DFT results

A cadmium interstitial in HgCd3Cl8 (space group R-3m) was studied in r2SCAN+rVV10 with HSE06 band edges, where its number of unpaired electrons (q = +2) equals 0.00, its number of unpaired electrons (q = +1) equals 1 and its number of unpaired electrons (q = 0) equals 0.00.
Ra2RuF8 (space group C2/m) was studied in DFT-r2SCAN, where its Ru-site μ_spin magnitude (incl. SOC) equals 1.14 μB.
LiFeBr4 (space group I-4) was studied in r2SCAN+U+rVV10, where its E_above_hull equals 32 meV per atom and its theoretical density equals 3.58 g/cm3.
Within r2SCAN+rVV10, PoI (space group C2/m) is found to have an E_above_hull of 12 meV per atom, an atomization energy per atom of 2.10 eV atom⁻¹, a theoretical density of 6.80 g/cm3 and a ΔEf with SOC of -0.126 eV atom⁻¹.
Within r2SCAN+rVV10, C8H8N6O3 (space group P-1) is found to have a hole effective mass along a direction 18° from [01−1] of 2.9 m0, a hole effective mass along a direction 17° from [011] of 4.5 m0 and a hole eff. mass (9° from bc-plane normal) of 9.2 m0.
the Y5Si3/4H-SiC(000-1) contact was studied in DFT-r2SCAN, where its γ_int equals 1.48 J m⁻².
K3ClBr2 (space group P-3m1) was studied in PBEsol+SOC, where its volume equals 33.5 A^3/atom.
Copper replacing tin in amorphous O-Sn (33.3 at.% Sn, balance O) (mean of the individual site values) was studied in DFT-HSE06 (remark: this method missed its lab check; a learned potential made the glass), where its vertical level position in the gap measured from EV, charge change -2 to -1 equals 0.62 eV and its unrelaxed charge transition level, energy below E_CBM, -2 → -1 in the -2 geometry equals 1.71 eV.
Cs3CaF7 (space group Cm) was studied in r2SCAN shifted to the HSE06 gap, where its long-wavelength refractive index equals 1.48, its optical permittivity ε_opt equals 2.20, its real part of the complex refractive index at 589 nm equals 1.51, its double refraction at long wavelengths equals 0.185, its optical anisotropy Δn (589 nm) equals 0.233 and its Abbe number equals 15.
Na5ErMo4O16 (space group I41/a) was studied in DFT-r2SCAN (remark: 4f levels left out), where its E_above_hull equals 0.0 meV per atom and its theoretical density equals 4.22 g/cm3.
Within HSE06 + SOC, conduction electrons in hieratite (K2SiF6) is found to have a thermoelectric power (TEP) at 300 K with doping of 1e+18 per cubic centimetre of -419 μV K⁻¹, a thermoelectric power (TEP) at 300 K with doping of 1e+19 per cubic centimetre of -227 μV K⁻¹ and a thermoelectric power (TEP) at 300 K with doping of 1e+20 per cubic centimetre of -76 μV K⁻¹.
Within DFT-r2SCAN, Mg4TiN4 (space group Cmcm) is found to have a net magnetic moment μ of 0.00 μ_B/atom.
Within r2SCAN+rVV10, CdAlSbSe (space group R3m) (at 300 K) is found to have an a-axis lattice thermal conductivity of a single 100 nm grain of 5.0 W/(m·K), a lattice thermal conductivity κL of an individual 100 nm crystallite along the b axis of 5.0 W/(m·K) and a grain-interior phonon thermal conductivity parallel to c at 100 nm grain size of 3.5 W/(m·K).
Conduction electrons in 2H-MoSe2 was studied in r2SCAN + SOC (remark: The undoped crystal's own electrons and holes change the coefficient by 10 μV/K or more up to 10¹⁸ per cm³ at 900 K, and the second set's often at heavier doping and lower temperature too. Those values hang on the gap, and on giving electrons and holes the same relaxation time. r2SCAN usually makes a gap too narrow. HSE06 gives these bands a gap of 1.37 eV), where its maximum S²σ/τ at 300 K for abs(S) ≥ 100 μV/K equals 23 ×10¹⁰ W/(m K² s).
amorphous In0.8Al0.11Sn0.09O1.55 was studied in r2SCAN+rVV10 (remark: a learned potential made the glass; this method failed its lab check; its conductivities tend to be low), where its Allen-Feldman thermal conductivity at 100 K equals 0.419 W/(m·K), its Allen-Feldman thermal conductivity at 150 K equals 0.556 W/(m·K), its Allen-Feldman thermal conductivity at 200 K equals 0.653 W/(m·K), its Allen-Feldman thermal conductivity at 250 K equals 0.721 W/(m·K), its Allen-Feldman thermal conductivity at 400 K equals 0.824 W/(m·K) and its Allen-Feldman thermal conductivity at 500 K equals 0.855 W/(m·K).
When Li2O2 (P63/mmc) is measured, the optical gap is 3.0 eV (powder, 295 K, UV/Vis diffuse reflectance). Within DFT-HSE06, Li2O2 (space group P-62m) is found to have a calculated energy band gap of 4.18 eV.
Within DFT-HSE06, In2Ti2O7 (space group Fd-3m) (remark: without LO-TO splitting) is found to have an ω_max(Γ) of 827 1/cm.
C6H8F5NS (space group P-1) was studied in r2SCAN+rVV10 shifted to the HSE06 gap, where its long-wavelength refractive index equals 1.64, its optical permittivity ε_opt equals 2.68, its real part of the complex refractive index at 589 nm equals 1.66, its double refraction at long wavelengths equals 0.256, its optical anisotropy Δn (589 nm) equals 0.278 and its Abbe number equals 34.
C9H12N2O7S (space group P-1) was studied in r2SCAN+rVV10, where its conduction-band effective mass 5° off the bc-plane normal equals 22 m0 and its electron effective mass at 6° from the c axis equals 48 m0.
Within LDA+SOC, TaV2Si6 (space group C222) (at p = 7.5 GPa) is found to have a density of states within about 0.2 eV of the Fermi energy of 0.475 states/eV per atom.
Within DFT-r2SCAN, Ba3MnN4 (space group Pbca) is found to have an electric field gradient (EFG) Vzz at manganese nuclei of -1.37 ×10²¹ V/m², an electric field gradient asymmetry η at the manganese nucleus of 0.30, an absolute value of eQV_zz/h at the manganese nucleus of 10.9 MHz and a highest pure quadrupole resonance frequency of manganese of 3.21 MHz.
Within r2SCAN+rVV10 with HSE06 band edges, a vacancy on the indium sublattice in AgMg2InSe4 (space group I-42m) (Δμ at the growth limit of lowest defect ΔHf) (remark: further charges may be stable) is found to have a formation energy in the -3 charge state with the Fermi level at the valence band maximum of 7.53 eV.
Within DFT-r2SCAN, Y6Ag2N (space group P2_1/c) is found to have a shear modulus of 29.5 GPa, a Young modulus of 76.7 GPa, a lateral contraction ratio ν of 0.30, a theoretical density of 5.63 g/cm3, a bulk modulus (K) of 63.7 GPa and a universal anisotropy index A^U of 0.30.
Ba2ZnSbP (space group P2_1/m) was studied in r2SCAN+rVV10, where its rate of change of the band gap with pressure equals -41.6 meV/GPa, its calculated volumetric deformation potential of the energy gap equals 1.36 eV, its calculated hydrostatic deformation potential of the lowest direct gap (dE/d ln V) equals 1.97 eV and its bulk modulus (K) equals 32.6 GPa.
Within DFT-r2SCAN, Ca4MgIn (space group C2/m) is found to have a reflectivity for light of wavelength 450 nm of 48 %, a reflectivity for light of wavelength 550 nm of 60 %, a reflectivity for light of wavelength 633 nm of 73 % and a reflectivity for light of wavelength 650 nm of 76 %.
Ba3SrFe2O6 (space group C2) was studied in DFT-r2SCAN, where its net magnetic moment μ equals 0.50 μ_B/atom.
NiIr2Pt (space group P4mm) was studied in DFT-r2SCAN, where its plasma frequency ωp equals 5.14 eV, its rms band velocity at the Fermi level equals 3.79 ×10⁵ m/s, its resistivity–mean free path product (ρλ) equals 7.61 ×10⁻¹⁶ Ω m², its minimum unscreened plasma frequency equals 4.14 eV, its largest principal value of ωp equals 5.58 eV and its figure of merit ρλ along the optimal transport axis equals 6.52 ×10⁻¹⁶ Ω m².
Within DFT-r2SCAN, Nb10Ge6S (space group P-31m) is found to have a hyperbolic spectral bandwidth Δ(ħω) of 0.00 eV and a mean interband ε″ (800–2500 nm) of 54.
Bi3AuSe2 (space group P-3m1) was studied in DFT-HSE06, where its calculated band gap with SOC equals 0.00 eV.
YScGa6 (space group P4/mmm) was studied in DFT-r2SCAN, where its mean interband ε″ (800–2500 nm) equals 30.
Within SevenNet-l3i5 (machine-learned potential), AuAl (space group P2_13) is found to have a volume of 16.8 A^3/atom.
Within DFT-r2SCAN, gamma-MnP4 is found to have an incompressibility of 144 GPa.